First-principles data

With r2SCAN, we obtain for tetragonal BaFeAgP (#129) a field gradient Vzz (Ba) of -12.1 ×10²¹ V/m², a field gradient's asymmetry (Ba) of 0.03, a quadrupole coupling size (Ba) of 69.0 MHz, a highest NQR line (Ba) of 34.5 MHz, a field gradient Vzz (Fe) of 0.64 ×10²¹ V/m² and a field gradient's asymmetry (Fe) of 0.41.
With r2SCAN, we obtain for the Te 3d level in rhombohedral ordered Sn0.75Ge0.25Te (#160) (reference: NiTe2, in space group 164) a binding energy from the valence band top of 572.82 eV, a binding energy shift of 0.20 eV, an initial state part of the shift of -0.20 eV and a screening part of the shift of 0.40 eV.
With r2SCAN+rVV10, we obtain for monoclinic Tl2Tb2HfS6 (#12) an electron density of states mass of 1.8 m_e, an effective density of conduction states at 300 K of 5.9e+19 per cm³, a distance to the next conduction band of 0.12 eV, a hole mass of 0.51 m_e, a hole density of states mass of 0.63 m_e and an effective density of valence states at 300 K of 1.3e+19 per cm³.
Calculations on La2Mg4CoPd (Amm2) with r2SCAN yield a volume of 23.6 Å³ per atom.
With r2SCAN with HSE06 band edges, we obtain for F_O in orthorhombic bismuth indate (#33) (Wyckoff position 4a at (0.17, 0.16, 0.23), chemical potentials most favourable to the defect) a formation energy with Fermi level in mid gap of 0.33 eV.
With r2SCAN+rVV10, we obtain for rhombohedral Rb3Na3CdI8 (#166) an energy above hull of 34 meV/atom, a cohesive energy of 2.64 eV/atom, a density of 3.89 g/cm³ and a formation energy with spin-orbit coupling of -1.373 eV/atom.
Calculations on triclinic C20H18F4N2NiO6 (#2) with r2SCAN+rVV10 yield an elastic constant (C44) of 10.2 GPa, an elastic constant (C55) of 15.1 GPa, an elastic constant (C66) of 9.1 GPa, an elastic constant (C14) of 3.5 GPa, an elastic constant (C15) of -8.3 GPa and an elastic constant (C16) of -3.6 GPa.
Calculations on P_B in wurtzite boron monophosphide (#186) (at the chemical potential limit most favorable to the defect) with r2SCAN with HSE06 band edges yield a formation energy with Fermi level at valence band top (charge +2) of 1.15 eV, a formation energy with Fermi level at valence band top (charge +1) of 1.96 eV, a formation energy with Fermi level at valence band top (charge 0) of 3.37 eV and a formation energy with Fermi level at valence band top (charge -1) of 5.59 eV.
Calculations on monoclinic Ba2PaPuO6 (#14) with r2SCAN+U yield an energy above hull of 0.0 meV/atom and a density of 8.06 g/cm³. Measurements on Ba2PaPuO6 (cubic, Fm-3m) find a density of 8.34 g/cm³.
Calculations on Li2Sm2Ge3 (Cmcm) with r2SCAN yield a states at the Fermi level of 0.18 per eV per atom.
Calculations on O vacancy in HfNb3O6 (R-3) (site 18f at 0.02 0.2 0.67) with r2SCAN with HSE06 band edges (remark: further charges may be stable) yield an emission width at 300 K (hole capture at charge -1) of 0.39 eV.
With r2SCAN+rVV10 with HSE06 band edges, we obtain for Im-3m Ta(110) on Pnna BiTaO4(010) (remark: this method failed a lab check: a barrier's change between two metals on one substrate) an electron barrier of 1.01 eV and a hole barrier of 3.20 eV.
With r2SCAN+U+rVV10, we obtain for KCaCu2Cl6 (P-1) a plasma frequency of 0.48 eV, a rms Fermi velocity of 0.55 ×10⁵ m/s, a resistivity times mean free path of 126 ×10⁻¹⁶ Ω m², a lowest plasma frequency of 0.20 eV, a highest plasma frequency of 0.63 eV and a resistivity times mean free path along best axis of 76.1 ×10⁻¹⁶ Ω m².
With r2SCAN+rVV10, we obtain for monoclinic GdICl2 (#12) an effective density of valence states at 300 K of 6.3e+20 per cm³ and a distance to the next valence band of its spin of 0.01 eV.
Calculations on monoclinic RbLi2IBr2 (#11) with r2SCAN+rVV10 yield a formation energy of -1.67 eV per atom.
Calculations on the Sr 3d level in alpha'-distrontium silicate (reference: strontium, in space group 225) with r2SCAN yield a binding energy from the valence band top of 131.48 eV, a binding energy shift of -2.72 eV, an initial state part of the shift of -4.69 eV and a screening part of the shift of 1.97 eV.
Calculations on electrons in the conduction band of cubic ordered Mg0.75Hg0.25S (#215) with r2SCAN with spin–orbit coupling yield a Seebeck coefficient at 300 K (doping 1e+18 per cm³) of -309 μV/K, a Seebeck coefficient at 300 K (doping 1e+19 per cm³) of -133 μV/K and a Seebeck coefficient at 300 K (doping 1e+20 per cm³) of -36 μV/K.
With r2SCAN, we obtain for tetragonal Ca4BiTe2I (#139) a calculated smallest direct gap of 1.390 eV.
Calculations on orthorhombic VMn3Rh4 (#47) with r2SCAN yield a nearest neighbours (V–Rh) of 2.53 Å and a nearest neighbours (Mn–Rh) of 2.60 Å.
Calculations on orthorhombic SrCaZnBi2 (#36) with r2SCAN with spin–orbit coupling (remark: The undoped crystal's own electrons and holes change the coefficient by 10 μV/K or more up to 10¹⁹ per cm³ at 300 K, up to 10²⁰ at 600 K and up to 10²⁰ at 900 K, and the second set's often at heavier doping and lower temperature too. Those values, of which some even have their sign reversed, hang on the overlap, and on giving electrons and holes the same relaxation time. r2SCAN can close a real gap. HSE06 gives these bands no gap) yield a undoped Seebeck coefficient (c, 300 K) of 36 μV/K, a undoped Seebeck coefficient (c, 600 K) of 43 μV/K and a undoped Seebeck coefficient (c, 900 K) of 48 μV/K.
With HSE06, we obtain for V substituting for Ge in orthorhombic MgGeN2 (Pna21) (1 in 8) a calculated widest gap near the Fermi level of 2.757 eV, a calculated gap between filled and empty levels of 2.757 eV, a net spin moment of the cell of 1 μB and a largest spin moment on one atom of 0.821 μB. Experimentally, MgGeN2 (Pna21) has a band gap of 4.28 eV (film, optical transmittance).
Calculations on tetragonal Li2HgSiO4 (#121) with r2SCAN+rVV10 yield a formation energy of -2.17 eV per atom.
With r2SCAN+rVV10, we obtain for tetragonal AgIn2AsSe2 (#119) a field gradient Vzz (Ag) of -3.00 ×10²¹ V/m², a field gradient's asymmetry (Ag) of 0.00, a field gradient Vzz (In) of -3.99 ×10²¹ V/m², a field gradient's asymmetry (In) of 0.54, a quadrupole coupling size (In) of 74.5 MHz and a highest NQR line (In) of 12.1 MHz.
Calculations on tetragonal ordered Ba0.5Ca0.5Eu2 (#123) with SevenNet-0 (machine-learned potential) yield a shear modulus (Hill average) of 6.24 GPa, a Young's modulus (Hill average) of 16.21 GPa, an elastic constant C11 of 22.40 GPa, an elastic constant C12 of 5.78 GPa, an elastic constant C13 of 11.42 GPa and an elastic constant C33 of 19.82 GPa.
With r2SCAN, we obtain for Sc4ZrN5 (Immm) a phonon-limited resistivity at 300 K along the best direction in r2SCAN, with any correction for spin-orbit coupling of 13.34 μΩ cm.
With r2SCAN with HSE06 band edges, we obtain for Ta_Ti in orthorhombic Ba3Ti2O7 (#42) (remark: further charges may be stable) a unpaired electrons (charge +1) of 0.00 and a unpaired electrons (charge 0) of 1.
With HSE12, we obtain for trigonal ordered TaW0.5Mo2.5N4 (#156) a density of states within about 0.4 eV of the Fermi level of 0.256 states/eV per atom.
With r2SCAN, we obtain for triclinic CaAuF6 (#2) an elastic constant (C45) of -0.8 GPa, an elastic constant (C46) of -3.1 GPa and an elastic constant (C56) of 9.3 GPa.
Calculations on the (10-10) face of vanadium aluminium carbide MAX phase with r2SCAN yield a surface energy of 2.31 J/m².
Calculations on the Nb(110)/Si2N2O(110) interface with r2SCAN+rVV10 with HSE06 band edges (remark: this method failed a lab check: a barrier's change between two metals on one substrate) yield an electron barrier of 3.27 eV and a hole barrier of 3.38 eV.
Calculations on monoclinic chromium(III) vanadate (#13) with HSE06 yield a sizes of the largest moments within atomic spheres (Cr) of 2.39 μB. As measured, CrVO4 (Cmcm) has an ordered moment of 2.1 μB (for Cr, 4.2 K).
Calculations on monoclinic rubidium germyl (#11) with r2SCAN yield an energy above hull of 0.0 meV/atom, a cohesive energy of 2.52 eV/atom and a density of 2.83 g/cm³.